Simulation summary

According to optB86b-vdW, CsCl-type PdCa (Pm-3m) has a volume per atom of 21.3 Å³/atom. Experimentally, unstrained TiC (Fm-3m) has a volume of 10.13 Å³/atom (diffraction). According to GFN1-xTB (tight binding), rock-salt TiC (Fm-3m, cubic) (-1.2% isotropic strain within the (001) plane) has a volume per atom of 9.7 Å³/atom. At the PBE level, Ba3GeO5 (I4/mcm, tetragonal) shows a volume per atom of 17.8 Å³/atom. At the r²SCAN+rVV10 level, Sn2Pb2AuRb3 (Pmmn, orthorhombic) shows a volume per atom of 39.2 Å³/atom.